Calculated properties

| compound | space group | case | theory | remark | result | experimental value |
|---|---|---|---|---|---|---|
| Ag2GaAlSe4 | I-4 | at 300 K | r2SCAN+rVV10 | - | lattice thermal conductivity (a) 0.69 W/(m K); lattice thermal conductivity (b) 0.69 W/(m K); lattice thermal conductivity (c) 0.56 W/(m K) | - |
| BaCuBe2F8 | C2/m | - | r2SCAN meta-GGA | - | magnetisation 0.073 T | - |
| ordered SrSe0.75S0.25 | R-3m | Sr interstitial, in the growth that favours it most | r2SCAN+rVV10 with HSE06 band edges | further charges may be stable | formation energy with Fermi level at valence band top (charge +2) -1.11 eV; formation energy with Fermi level at valence band top (charge +1) 1.79 eV | - |
| Ra2CeAg5S6 | C2/m | - | r2SCAN meta-GGA | - | volume 24.5 Å³ per atom | - |
| Sn2InI5 | I4/mcm | - | r2SCAN+rVV10 | - | field gradient Vzz (In) 0.78 ×10²¹ V/m²; field gradient's asymmetry (In) 0.00; quadrupole coupling size (In) 14.5 MHz; highest NQR line (In) 2.42 MHz; field gradient Vzz (Sn) 9.41 ×10²¹ V/m²; field gradient's asymmetry (Sn) 0.59 | - |
| AlPd4V | P4/mmm | - | r2SCAN meta-GGA | - | net moment 0.00 μB per atom | - |
| IrMgBa2O6 | Fm-3m | - | r2SCAN meta-GGA | - | rms displacement along one axis at 298 K (Ba) 0.073 Å; rms displacement along one axis at 298 K (Mg) 0.073 Å; rms displacement along one axis at 298 K (Ir) 0.051 Å; rms displacement along one axis at 298 K (O) 0.081 Å | - |
| NbTl2CsSe4 | I222 | - | r2SCAN+rVV10 | - | nearest neighbours (Nb–Se) 2.41 Å; nearest neighbours (Tl–Se) 3.04 Å; nearest neighbours (Cs–Se) 3.76 Å | - |
| In2Te3 (diindium tritelluride) | Imm2 | - | optB86b-vdW | - | energy of formation -0.26 eV per atom | In2Te3 (F-43m): formation enthalpy = -45.8 kcal/mol (298 K) |
| orthorhombic perovskite neodymium scandium oxide | - | - | r2SCAN meta-GGA | 4f levels left out | calculated least direct gap 4.92 eV | NdScO3 (Pnma): band gap = 5.52 eV (film, ellipsometry) |
| ordered TiMnRhGa0.5Al0.5 | P-4m2 | - | r2SCAN meta-GGA | - | electrons per atom (filled shells, Ga 4s) 1.2; band centre from the valence band top (filled shells, Ga 4s) -7.59 eV; electrons per atom (filled shells, Ga 4p) 2.8; band centre from the valence band top (filled shells, Ga 4p) -3.43 eV; electrons per atom (filled shells, Al 3p) 2.7; band centre from the valence band top (filled shells, Al 3p) -3.33 eV | - |
| 2H-tin(IV) sulfide | - | N at the S position | r2SCAN+rVV10 with HSE06 band edges | further charges may be stable | unpaired electrons (charge +3) 0.00; unpaired electrons (charge 0) 1; unpaired electrons (charge -1) 0.00 | - |